| Formula | Space group | Functional | Volume [A^3/atom] | measured |
|---|---|---|---|---|
| hexagonal ordered In0.5Ga0.5S0.5Se0.5 | #186 | PET-MAD-S 1.6+D3(BJ) (machine-learned potential) | 25 | - |
| monoclinic SnGa4S7 | #7 | MACE-MPA-0 (machine-learned potential) | 25 | volume = 22.91 Å³/atom (293 K, diffraction) |